Calculated properties

| crystal | symmetry | system | functional | result | experimental value |
|---|---|---|---|---|---|
| Rb2B12H12 | Fm-3 | - | r2SCAN | mean electron mass 0.57 m_e | - |
| LaGe5 | Immm | - | r2SCAN | colour CIELAB (L*) 85; colour CIELAB (a*) 0.00; colour CIELAB (b*) 1; colour CIELAB (C*) 1 | - |
| hafnium ditelluride | P6₃mc | +2% (0001) biaxial strain | r2SCAN+rVV10 | volume 32.2 Å³/atom | - |
| film of Pm3̄m NiAl (111) on Pa3̄ SrN₂O₆ (111) | - | - | r2SCAN+rVV10 | shortest distance across 1.77 Å; interface dipole -1.21 eV | - |
| Cr1 F6 K3 | Fm3̄m | - | r2SCAN+U | energy above hull 28 meV/atom; density 2.83 g/cm³ | - |
| CeRu4P12 | Im-3 | - | PBEsol | volume 15.1 Å³/atom | - |
| rutile vanadium dioxide | - | - | r2SCAN+U | volume 9.9 Å³/atom | volume 9.77 Å³/atom (diffraction) |
| wurtzite indium(III) antimonide | - | under uniaxial strain of +1.2% in the [0001] direction | PBEsol | energy relative to the unstrained cell 1.146 meV/atom; uniaxial stress, positive in tension 0.903 GPa | - |
| Ga1 Nb1 Pt1 | F4̄3m | T/K = 600 | r2SCAN | median free path (heat carriers) 38 nm; median speed (heat carriers) 2.4 km/s; median lifetime (heat carriers) 12 ps | - |
| Cu | R-3m | - | r2SCAN | states at the Fermi level 0.29 per eV per atom | - |
| Ni2 Rh3 Y1 | P6/mmm | - | r2SCAN | field gradient Vzz (Rh) 1.58 ×10²¹ V/m²; field gradient's asymmetry (Rh) 0.67 | - |
| I5 Sb1 Sr4 | C2/m | - | r2SCAN+rVV10 | field gradient Vzz (Sb) 1.73 ×10²¹ V/m²; field gradient's asymmetry (Sb) 0.80; quadrupole coupling size (Sb) 22.7 MHz; highest NQR line (Sb) 6.20 MHz | - |